Calculated properties

We ran r2SCAN on BaMnGe2S6 (space group C2/c, #15) and found that its computed energy gap is 1.42 eV.
When Li substituting for Ag in Au3Ag (space group Cmmm) (1 in 8) is calculated with r2SCAN, the lattice parameter a is 5.795 Å, the b lattice parameter is 8.247 Å, the lattice parameter c is 2.907 Å, the avg. dopant–NN distance (12 neighbors) is 2.877 Å and the relative change in mean atomic volume is -0.593 %.
We ran r2SCAN on SrGa4Sn4 (space group P4_2/nmc, #137) and found that its imaginary part of the interband dielectric function at 0.5 eV is 149, its imaginary part of the interband dielectric function at 0.75 eV is 116, its imaginary part of the interband dielectric function at 1 eV is 98, its imaginary part of the interband dielectric function at 1.25 eV is 74, its imaginary part of the interband dielectric function at 1.5 eV is 59 and its imaginary part of the interband dielectric function at 2 eV is 30.
We ran r²SCAN with spin–orbit coupling on conduction-band electrons in anti-Ruddlesden–Popper Ca4As2O (space group I4/mmm, #139) and found that its Seebeck coefficient (1e+18 cm⁻³ doping, 600 K) is -460 μV/K, its Seebeck coefficient (1e+19 cm⁻³ doping, 600 K) is -266 μV/K and its Seebeck coefficient (1e+20 cm⁻³ doping, 600 K) is -106 μV/K.
When double perovskite strontium magnesium molybdate (space group I4/m, #87) (element: Li) is calculated with r2SCAN, the average binding energy of interstitial Li is 0.09 eV, the V_avg for Li intercalation is 0.09 V, the ΔV/V0 on Li insertion is 46.2 %, the number of Li atoms inserted per formula unit is 4 and the E_hull of the Li-filled phase (that phase excluded from the hull) is 294 meV atom⁻¹.
We ran HSE12 on CoCuSnBi (space group P3m1, #156) and found that its near-Fermi-level density of states (DOS, window half-width ≈ 0.2 eV) is 0.368 states/eV per atom and its average vF is 7.264 10⁵ m/s.
When an In antisite on the Ag site in Ag2In2SeS3 (space group C2, #5) is calculated with HSE06 (remark: further charges may be stable), the trap level Et − Ev (+/2+) is 1.27 eV, the trap depth Ec − Et (+/2+) is 0.07 eV, the trap level Et − Ev (0/+) is 1.33 eV and the trap depth Ec − Et (0/+) is 0.02 eV.
When BiSbS2F2 (space group Pmn2_1, #31) is calculated with rVV10 (remark: doubtful: the cell and its end members may not have kept one structure), the energy relative to the composition-weighted average of BiSF and SbSF in their Pnma forms is 3.084 meV atom⁻¹.
When O on As's site in LaZn3As3 (space group Pnma) (site 4c at 0.41 0.25 0.38, in the growth that favours it most) is calculated with r²SCAN with HSE06 band edges, the ΔHf (EF = E_VBM + Eg/2) is 1.78 eV.
When C15H15NO6S (space group P-1, #2) is calculated with r²SCAN+rVV10, the Vzz at the N nucleus is -6.87 ×10²¹ V/m², the asymmetry parameter η of the N EFG tensor is 0.37, the absolute value of the nuclear quadrupole coupling constant of nitrogen is 3.40 MHz, the N NQR frequency ν_NQR (highest line) is 2.86 MHz, the Vzz at the S nucleus is 8.90 ×10²¹ V/m² and the asymmetry parameter η of the S EFG tensor is 0.17.
We ran r²SCAN with HSE06 band edges on a Fe-on-Zn substitution in Bi6ZnO7(PO4)2 (space group C2, #5) (in the growth environment that most promotes this defect) and found that its ΔHf (EF = E_VBM + Eg/2) is -0.48 eV.
We ran r2SCAN on Ti4AuAlC2 (space group P-6m2, #187) and found that its dNN(Ti–C) is 2.11 Å, its dNN(Ti–Au) is 2.86 Å and its dNN(Ti–Al) is 2.88 Å.
We ran r2SCAN on In2HfO5 (space group Pnma, #62) and found that its formation energy relative to the convex hull is 109 meV atom⁻¹, its cohesive energy Ec is 5.64 eV/atom, its mass density is 7.91 g/cm^3 and its formation enthalpy with spin-orbit coupling is -2.471 eV/atom.
We ran r2SCAN on Ti0.45Ta0.23B0.32 metallic glass (remark: a learned potential made the glass) and found that its ρ is 8.06 g/cm^3.
We ran PBEsol on In6PAs4Sb (space group P3m1, #156) and found that its volume per atom is 28.7 Å³ per atom.
When electrons in NaBa4CuO4(CO3)2 (space group I-42m) is calculated with HSE06 with spin–orbit coupling, the Seebeck coefficient (1e+18 cm⁻³ doping, 900 K) is -672 μV/K, the Seebeck coefficient (1e+19 cm⁻³ doping, 900 K) is -474 μV/K, the Seebeck coefficient (1e+20 cm⁻³ doping, 900 K) is -275 μV/K and the Seebeck coefficient (1e+21 cm⁻³ doping, 900 K) is -82 μV/K.
We ran r2SCAN on lithium potassium tungstate (KLiWO4) (space group Cc, #9) and found that its density-of-states mass of conduction electrons is 1.1 m_0, its effective DOS Nc (T = 300 K) is 2.9e+19 per cm³, its gap to the next-higher conduction band is 0.11 eV, its mh is 8.8 m_0, its hole density-of-states effective mass is 9.3 m_0 and its effective DOS Nv (T = 300 K) is 7.1e+20 per cm³.
When Ba4FeTi2O10 (space group Cmce, #64) is calculated with r²SCAN+U and HSE06, the maximum polar LO phonon wavenumber is 803 cm⁻¹.
We ran r²SCAN+rVV10 with HSE06 band edges on a Sn-on-Bi substitution in Ba2BiInSe5 (space group Cmc2_1, #36) and found that its zero-phonon energy for hole capture at a centre of charge -1 is 0.98 eV, its reorganization energy for hole capture by the q = -1 defect is 0.41 eV, its mean phonon energy ħω for hole capture at q = -1 is 16 meV, its Huang–Rhys factor (lower bound) for hole capture in the -1 charge state is 25.7, its classical hole capture barrier from the configuration coordinate diagram (initial charge -1) is 0.20 eV and its PL band maximum ħω_max for radiative capture of a VBM hole in charge state -1 is 0.57 eV.
When TaNb3Mo8 (space group Immm) is calculated with r2SCAN, the average QTAIM charge of Ta is 0.52 e, the average QTAIM charge of Nb is 0.63 e and the average QTAIM charge of Mo is -0.30 e.
We ran r²SCAN+rVV10 on Tl2PbZrSe4 (space group C2/c) and found that its enthalpy of formation is -0.96 eV/atom.
We ran r2SCAN on Nb2VW (space group Fm-3m, #225) and found that its real dielectric function ε1(633 nm) is 1.0 and its imaginary part of the dielectric constant at a wavelength of 633 nm is 24.
When C12H10O2 (space group P2_1/c, #14) is calculated with rVV10, the enthalpy of formation is -0.06 eV/atom.
We ran r2SCAN on K2YIO6 (space group Fm-3m, #225) and found that its dNN(I–O) is 1.88 Å, its dNN(Y–O) is 2.23 Å and its dNN(K–O) is 2.91 Å.
We ran r²SCAN with spin–orbit coupling on C17H17N3O3 (space group P-1, #2) and found that its spin-splitting energy ΔE (VB) is 0.00 meV, its valence-band spin-splitting coefficient α is 0.00 eV Å, its spin splitting ΔCB is 0.00 meV and its spin-splitting parameter α of the conduction band is 0.00 eV Å.
When Pt3CuBe2 (space group P4/mmm, #123) is calculated with r2SCAN, the density of states at the Fermi level is 0.25 per eV per atom.
We ran optB88-vdW on LiLa2NbO6 (space group P2_1/c, #14) (under uniaxial strain of +1% in the [001] direction) (remark: doubtful) and found that its directional harmonic mean hole mass ⟨1/mh*⟩⁻¹ is 2.546 m_0.
When a C-on-Si substitution paired with a Ge-on-Si substitution in beta-silicon nitride is calculated with HSE06, the total magnetization for charge state q = +1 is 1 μ_B, the total magnetization for charge state q = 0 is 0 μ_B, the total magnetization for charge state q = -1 is 1 μ_B and the total magnetization for charge state q = -2 is 0 μ_B.
When W0.53Zr0.28Al0.14Cu0.05 metallic glass is calculated with r2SCAN (remark: a learned potential made the glass; not converged), the thermopower at 300 K is 1.8 μV/K.
When a N-on-Te substitution in CsHoCdTe3 (space group Cmcm, #63) (8f site at (0, 0.38, 0.54), most favorable growth conditions for the defect) is calculated with r²SCAN+rVV10 with HSE06 band edges, the defect formation energy of the +1 charge state for EF at the valence band edge is 2.32 eV and the defect formation energy of the -1 charge state for EF at the valence band edge is 2.90 eV.
We ran r²SCAN+D4 on strontium zinc oxide (SrZnO2) (space group R-3m, #166) (-1.2% equibiaxial strain in (0001)) and found that its computed energy gap is 2.74 eV. When SrZnO2 (Pnma) is measured, the band gap is 3.95 eV (nanostructure, optical absorption edge).
We ran r2SCAN on Ca2Y (space group Cmcm, #63) and found that its partial DOS of Ca 3d states at EF per eV and Ca atom is 0.65 and its partial DOS of Y 4d states at EF per eV and Y atom is 1.12.